DFT results

r2SCAN meta-GGA run on LaNi2Zn3 in P6/mmm finished: width of hyperbolic range = 0.00 eV, mean interband ε2 from 800 to 2500 nm = 34
r2SCAN meta-GGA run on Ni2CaGeAs in I4mm finished: plasma frequency = 4.67 eV, rms Fermi velocity = 4.74 ×10⁵ m/s, resistivity times mean free path = 11.5 ×10⁻¹⁶ Ω m², lowest plasma frequency = 4.47 eV, highest plasma frequency = 5.04 eV, resistivity times mean free path along best axis = 11.3 ×10⁻¹⁶ Ω m²
r²SCAN shifted to the HSE06 gap run on Ti6Ca2O11N2 in Cm finished: refractive index at 589 nm (at 3° from a) = 2.22, refractive index at 589 nm (along b) = 2.30, refractive index at 589 nm (nearly perpendicular to the ab plane) = 2.42
HSEsol run on ScZn3 in Pm-3m finished: density of states within about 0.2 eV of the Fermi level = 0.671 states/eV per atom, mean Fermi velocity = 5.748 10⁵ m/s
r2SCAN meta-GGA run on Hf3TiIn in Cmcm finished: reflectance (450 nm) = 51 %, reflectance (550 nm) = 55 %, reflectance (633 nm) = 58 %, reflectance (650 nm) = 58 %
r2SCAN meta-GGA run on Si0.64Ta0.36O2.18 glass (remark: a learned potential made the glass) finished: calculated gap with tail states = 4.106 eV
r2SCAN meta-GGA run on Zn3(AsO4)2 in C2/c finished: elastic constant (C44) = 33.9 GPa, elastic constant (C55) = 15.8 GPa, elastic constant (C66) = 25.0 GPa, elastic constant (C15) = -8.8 GPa, elastic constant (C25) = -7.5 GPa, elastic constant (C35) = 1.8 GPa
HSE06 hybrid DFT run on BiAlO3 in C2/m, biaxially strained by +2% in the (001) plane finished: lowest optical phonon at the zone centre (negative if imaginary) = 66.51 cm⁻¹
r2SCAN meta-GGA run on TiGaAl4 in Cmc21 finished: wavelength (dip in reflectance) = 580 nm, reflectance (dip in reflectance) = 63 %
r²SCAN+rVV10 run on 1T-TaS2 finished: energy of formation = -1.2 eV/atom; vs expt.: TaS2 (P63/mmc): formation enthalpy -354 kJ/mol (powder, Kubaschewski's thermochemical tables)
r2SCAN meta-GGA run on Zn3Cu2Pd in P4/mmm finished: energy of formation = -0.3 eV/atom
r2SCAN meta-GGA run on In2MgLa9 in P4/mmm finished: log moment slope with log volume = 23.2, hydrostatic bulk modulus = 32.9 GPa